We ran PET-OMAD-S (machine-learned potential) on cubic Laves phase ZrW₂ and found that its atomic volume is 18.2 A^3/atom. Experimentally, it has a volume of 18.40 Å³/atom (diffraction).